DFT-LDA gives orthorhombic lanthanum yttrium oxide (at 9 GPa) a calculated direct band gap of 4.705 eV.
HSEsol+SOC gives LiCl (space group P63/mmc) a calculated direct band gap of 6.877 eV. In the lab, LiCl (Fm-3m) shows a band gap of 9.4 eV.
HSE gives a (100)-oriented surface of GaIn4NAs4 (space group I-4) (13.6 Å film) a calculated direct band gap of 1.231 eV.
DD-r²SCANH predicts that C4H8I4Sn (space group P-421c) (+1% biaxial strain in the (110) plane) has a calculated direct band gap of 5.645 eV.
HSE gives AlBa3O4F (space group I4/mcm) a calculated direct band gap of 5.512 eV.
WC predicts that zinc blende magnesium selenide (-2.25% biaxial strain in the (110) plane, other dimensions held) has a calculated direct band gap of 2.618 eV. In the lab, unstrained MgSe (zincblende, F-43m) shows a band gap of 4.0 eV.
RS-DDH gives LuCaLiF6 (space group P3) a calculated direct band gap of 12.47 eV.
N12-SX gives Rb4HClBr2 (space group P2/m) a calculated direct band gap of 4.683 eV.
HSE predicts that wurtz-kesterite ZnAg2SiS4 (+3% uniaxial strain along [010], other dimensions held) has a calculated direct band gap of 3.008 eV, a harmonic average of the effective mass of holes over crystal directions of 0.897 mₑ, a strain-induced change in total energy of 5.144 meV/atom and a uniaxial normal stress (compression negative) of 2.612 GPa. In the lab, unstrained ZnAg2SiS4 (monoclinic, Pc) shows a band gap of 3.28 eV (direct).
DFT-LDA gives a (110)-oriented surface of cesium calcium bromide (space group Cmcm) (12.4 Å film) a calculated direct band gap of 3.920 eV.
DD-RSH-CAM predicts that Zn2MgF6 (space group P-31m) has a calculated direct band gap of 12.09 eV.
HSE gives Na3BrI2 (space group Immm) a calculated direct band gap of 4.592 eV.
rev-vdW-DF2 gives Zn2Cd3Se3STe (space group Cm) (+2% uniaxial strain along [010], other dimensions held) a calculated direct band gap of 0.269 eV.
HSE predicts that BaP3 (space group P21/c) has a calculated direct band gap of 2.231 eV and a median optical transition energy of 4.847 eV.
HSE gives wurtz-stannite Cu2CdSiS4 (on the lattice of MnCu2SiS4) a calculated direct band gap of 2.464 eV. When unstrained Cu2CdSiS4 (orthorhombic, Pmn21) is measured, the band gap is 2.45 eV.
revTPSS gives SnZn2SiAs4 (space group I-4) a calculated direct band gap of 0.704 eV.